Calculated properties

crystal  symmetry  theory  result  experimental value
HfTi7MnB18  C2, No. 5  r2SCAN meta-GGA  modulus of elasticity in shear 247 GPa; modulus of elasticity in tension 556 GPa  -
Sr3AgAl3Ge2  P-62m, No. 189  r2SCAN meta-GGA  modulus of elasticity in shear 38.0 GPa; modulus of elasticity in tension 92.2 GPa; Poisson's ratio σ 0.21; calculated density 4.63 g cm⁻³; inverse volume compressibility 52.8 GPa; universal anisotropy 0.55  -
MnFe2F6  P4_2/mnm, No. 136  r2SCAN+U  modulus of elasticity in shear 32.1 GPa; modulus of elasticity in tension 87.4 GPa; Poisson's ratio σ 0.36; calculated density 4.12 g cm⁻³; inverse volume compressibility 103 GPa; universal anisotropy 2.1  -
Sc4AsTe3  Cmmm, No. 65  r2SCAN+rVV10  modulus of elasticity in shear 43 GPa; modulus of elasticity in tension 107 GPa  -
CoNi  Pmma, No. 51  r2SCAN meta-GGA  modulus of elasticity in shear 95 GPa; modulus of elasticity in tension 250 GPa  CoNi (fcc, Fm-3m): shear modulus 69.6 GPa, Young's modulus 183.4 GPa (tensile test)
Ca3Y2O6  P-3m1, No. 164  r2SCAN meta-GGA  modulus of elasticity in shear 64 GPa; modulus of elasticity in tension 165 GPa  -
Zr6CuIn2  P-62m, No. 189  r2SCAN meta-GGA  modulus of elasticity in shear 52.0 GPa; modulus of elasticity in tension 134 GPa; Poisson's ratio σ 0.29; calculated density 7.09 g cm⁻³; inverse volume compressibility 106 GPa; universal anisotropy 0.04  -
In5Bi3  I4/mcm, No. 140  DFT (PBEsol)  modulus of elasticity in shear 7 GPa; modulus of elasticity in tension 21 GPa  -
Pt4CuIn4  P-6m2, No. 187  r2SCAN meta-GGA  modulus of elasticity in shear 31 GPa; modulus of elasticity in tension 86 GPa  -
CoSbSe  Pmn2_1, No. 31  r2SCAN meta-GGA  modulus of elasticity in shear 77.5 GPa; modulus of elasticity in tension 188 GPa; Poisson's ratio σ 0.22; calculated density 7.74 g cm⁻³; inverse volume compressibility 110 GPa; universal anisotropy 0.29  CoSbSe (marcasite type, Pnnm): density 7.68 g/cm³ (298 K, X-ray density)
potassium stannate trihydrate (K2Sn(OH)6)  R-3, No. 148  r2SCAN meta-GGA  modulus of elasticity in shear 16.9 GPa; modulus of elasticity in tension 44.3 GPa; Poisson's ratio σ 0.31; calculated density 3.18 g cm⁻³; inverse volume compressibility 38.4 GPa; universal anisotropy 2.1  density 3.2 g/cm³
Fe3BO6  Pnma, No. 62  r2SCAN+U  modulus of elasticity in shear 94.1 GPa; modulus of elasticity in tension 244 GPa; Poisson's ratio σ 0.29; calculated density 4.74 g cm⁻³; inverse volume compressibility 197 GPa; universal anisotropy 0.04  -
Ni2Pt3  P-3m1, No. 164  r2SCAN meta-GGA  modulus of elasticity in shear 84 GPa; modulus of elasticity in tension 225 GPa  -
Fe14O15  P-1, No. 2  r2SCAN+U  modulus of elasticity in shear 67.6 GPa; modulus of elasticity in tension 179 GPa; Poisson's ratio σ 0.32; calculated density 5.65 g cm⁻³; inverse volume compressibility 170 GPa; universal anisotropy 0.12  -
Fe2Ni4N  Cmmm, No. 65  r2SCAN meta-GGA  modulus of elasticity in shear 65 GPa; modulus of elasticity in tension 176 GPa  -
PtGeAs  P2_1/c, No. 14  r2SCAN meta-GGA  modulus of elasticity in shear 81.4 GPa; modulus of elasticity in tension 204 GPa; Poisson's ratio σ 0.25; calculated density 10.4 g cm⁻³; inverse volume compressibility 136 GPa; universal anisotropy 0.69  -
CrSnSe4  C2/m, No. 12  r2SCAN+rVV10  modulus of elasticity in shear 15.0 GPa; modulus of elasticity in tension 40.2 GPa; Poisson's ratio σ 0.34; calculated density 5.76 g cm⁻³; inverse volume compressibility 37.4 GPa; universal anisotropy 3.8  -
SrV(AsO4)2  C2/m  r2SCAN+U  modulus of elasticity in shear 45.5 GPa; modulus of elasticity in tension 111 GPa; Poisson's ratio σ 0.21; calculated density 4.25 g cm⁻³; inverse volume compressibility 56.7 GPa; universal anisotropy 0.89  -
SrAg4Al9  I4/mcm, No. 140  r2SCAN meta-GGA  modulus of elasticity in shear 17.3 GPa; modulus of elasticity in tension 48.4 GPa; Poisson's ratio σ 0.40; calculated density 4.89 g cm⁻³; inverse volume compressibility 78.4 GPa; universal anisotropy 0.94  -
Pa2SnS6  C2/c, No. 15  r2SCAN+rVV10  modulus of elasticity in shear 9.1 GPa; modulus of elasticity in tension 24.1 GPa; Poisson's ratio σ 0.32; calculated density 5.06 g cm⁻³; inverse volume compressibility 14.9 GPa; universal anisotropy 5.6  -
PbMgO3  R-3, No. 148  r2SCAN meta-GGA  modulus of elasticity in shear 66 GPa; modulus of elasticity in tension 171 GPa  -
Y4Zn3Ga  R-3m, No. 166  r2SCAN meta-GGA  modulus of elasticity in shear 41 GPa; modulus of elasticity in tension 103 GPa  -
LaGa2  P6/mmm  r2SCAN meta-GGA  modulus of elasticity in shear 58 GPa; modulus of elasticity in tension 137 GPa  -
La2Mn2Si2C  C2/m, No. 12  r2SCAN meta-GGA  modulus of elasticity in shear 52.5 GPa; modulus of elasticity in tension 128 GPa; Poisson's ratio σ 0.22; calculated density 5.69 g cm⁻³; inverse volume compressibility 71.8 GPa; universal anisotropy 1.3  -
Pr2O2S  P-3m1  r2SCAN meta-GGA  modulus of elasticity in shear 57.6 GPa; modulus of elasticity in tension 147 GPa; Poisson's ratio σ 0.28; calculated density 5.97 g cm⁻³; inverse volume compressibility 111 GPa; universal anisotropy 0.09  density 6.21 g/cm³ (293 K)
C15 TaV2  Fd-3m, No. 227  r2SCAN+rVV10  modulus of elasticity in shear 32 GPa; modulus of elasticity in tension 93 GPa  shear modulus 47.8 GPa (10 K, resonant ultrasound spectroscopy); TaV2 (alloy, Im-3m): Young's modulus 143.8 GPa (295 K, resonant ultrasound spectroscopy)
Li2TiO2  R3m  r2SCAN meta-GGA  modulus of elasticity in shear 99 GPa; modulus of elasticity in tension 232 GPa  -
Ti3Ru2Ir3Si2O20  Cmm2, No. 35  r2SCAN+U  modulus of elasticity in shear 125 GPa; modulus of elasticity in tension 326 GPa  -
alpha-tantalum hemicarbide  -  r2SCAN meta-GGA  modulus of elasticity in shear 149 GPa; modulus of elasticity in tension 378 GPa  -
AgAuSe2  P2_1/c, No. 14  r2SCAN meta-GGA  modulus of elasticity in shear 13.8 GPa; modulus of elasticity in tension 37.6 GPa; Poisson's ratio σ 0.36; calculated density 8.38 g cm⁻³; inverse volume compressibility 41.6 GPa; universal anisotropy 3.2  -
Y3Ru2Ga4  C2/m, No. 12  r2SCAN meta-GGA  modulus of elasticity in shear 40.3 GPa; modulus of elasticity in tension 106 GPa; Poisson's ratio σ 0.31; calculated density 6.89 g cm⁻³; inverse volume compressibility 92.2 GPa; universal anisotropy 1.4  -
ordered Hf0.5Zr1.5Co  Fmm2, No. 42  r2SCAN meta-GGA  modulus of elasticity in shear 32.8 GPa; modulus of elasticity in tension 89.9 GPa; Poisson's ratio σ 0.37; calculated density 8.55 g cm⁻³; inverse volume compressibility 113 GPa; universal anisotropy 2.0  -